Computed values

Formula & Space group & System & Functional & Remark & Volume [Å³/atom] & experimental value \\
\hline
cubic perovskite BaNbO$_3$ & - & - & r²SCAN+rVV10 & - & 13.7 & volume = 13.18 Å³/atom (diffraction) \\
Sn$_2$Sb$_2$Po$_5$ & P-3m1 & - & optB86b-vdW & - & 34.5 & - \\
KCuF$_4$ & P2$_1$/m & - & r²SCAN & - & 14.3 & - \\
Nb2AlC MAX phase & P63/mmc & - & r²SCAN & - & 14.5 & - \\
hexagonal niobium diboride & - & nonmagnetic calculation & r²SCAN & - & 9.2 & - \\
Rb$_4$Cr$_3$O$_{11}$ & Cm & - & r²SCAN & - & 17.6 & - \\
SnSe2 & P42/nmc & - & r²SCAN+rVV10 & - & 29.3 & SnSe2 (P-3m1): volume = 25.74 Å³/atom (diffraction) \\
Zn$_3$GaRhO$_6$ & R3m & - & r²SCAN & - & 11.2 & - \\
LuAuTe2 & P-421m & - & r²SCAN & - & 27.8 & - \\
stannic sulfide & P-3c1 & - & r²SCAN+rVV10 & - & 24.4 & - \\
NaSbBr2F2 & P1 & - & r²SCAN & - & 26.5 & - \\
Bi2MgHfO6 & R3 & - & r²SCAN & - & 13.5 & - \\
NaPb6S7 & R-3 & - & r²SCAN & - & 25.7 & - \\
Cs$_2$MoSe$_4$ & Pnma & - & r²SCAN+rVV10 & - & 35.8 & - \\
LiSb2Te & P4/mmm & - & r²SCAN+rVV10 & - & 25.8 & - \\
CsCl-type RuGa & - & pressure: 3 GPa & r²SCAN & - & 13.3 & RuGa (Pm-3m) at ambient pressure: volume = 13.64 Å³/atom (diffraction) \\
VRuSi & F-43m & - & SevenNet-l3i5 (machine-learned potential) & - & 15.3 & - \\
Cs$_2$NaMnBr$_6$ & I4/mmm & - & r²SCAN+U & - & 33.2 & - \\
KO$_3$Br & R3m & - & SevenNet-0 (machine-learned potential) & - & 18.5 & volume = 16.95 Å³/atom (diffraction) \\
common salt & - & - & PBEsol & - & 21.9 & volume = 22.43 Å³/atom (diffraction) \\
lonsdaleite (carbon) & - & - & GFN1-xTB (tight binding) & - & 5.6 & volume = 5.66 Å³/atom (diffraction) \\
tantalum monophosphide & I4$_1$md & pressure: 4 GPa & PBEsol & - & 15.2 & - \\
Na$_6$Cu$_9$(PO$_4$)$_8$ & P-1 & - & r²SCAN & - & 11.4 & volume = 11.40 Å³/atom (diffraction) \\
CrW & Pm-3m & - & PBEsol & doubtful & 13.4 & - \\
LiAl$_2$ & I4/mmm & - & PBEsol & - & 16.4 & - \\
NaSnSb & P6$_3$mc & - & r²SCAN+rVV10 & - & 32.4 & - \\
MgAlP$_8$ & P-1 & - & r²SCAN & - & 18.3 & - \\
Y$_2$CuGe$_6$ & Amm2 & - & r²SCAN & - & 19.4 & - \\
InGaAlP$_3$ & Imm2 & - & PET-MAD-S 1.6 (machine-learned potential) & - & 22.1 & - \\
LaMg$_3$As$_3$ & R3m & - & r²SCAN & - & 23.7 & - \\
BaSrZrNbO$_6$ & P4mm & ε$_{biax}$ = +1.2% in the (100) plane & PBE & - & 14.6 & - \\
BeCd$_2$O$_3$ & Imm2 & - & MACE-MPA-0 (machine-learned potential) & - & 12.8 & - \\